Benchmark for xenotime YPO4 (I41/amd)

Entropy at 300 K: calculated: PET-OMAD-S (machine-learned potential) 94.68 J/(K mol YPO4); GGA-PBEsol 93.6 J/(K mol YPO4); r²SCAN 90.84 J/(K mol YPO4) | measured: 93.84 J/(mol K) (standard entropy, 298.15 K, experimental value quoted from Gavrichev et al. 2010)
Band gap: calculated: G₀W₀@r2SCAN 9.29 eV; PBE0 8.60 eV; r2SCAN with spin-orbit coupling, on the r2SCAN structure 6.59 eV; vdW-DF-cx 6.01 eV; B3LYP, on the r2SCAN structure 8.12 eV; mBJ 7.54 eV; HSE 7.84 eV; evGW0 9.61 eV; G₀W₀@r2SCAN, on the r2SCAN structure 9.23 eV; revPBE 5.87 eV; BLYP 5.80 eV; GGA-PBE 5.90 eV; vdW-DF3-opt2 5.94 eV; GW (G₀W₀@r2SCAN) 9.25 eV | measured: 8.55 eV (optical gap, powder, 7 K, exciton peak in VUV luminescence excitation spectrum); 8.1 eV
Bulk modulus: calculated: PET-OMAD-S (machine-learned potential) 142.8 GPa; AFQMC on the volume (with the RPA's size correction) 146.1 GPa; GGA-PBEsol 146.7 GPa; r²SCAN 149 GPa; SevenNet-l3i5 (machine-learned potential) 134 GPa; r2SCAN+rVV10 156 GPa; GGA-PBE 132 GPa | measured: 132 GPa (zircon, ultrasound); 149 GPa (zircon, 300 K, synchrotron powder XRD)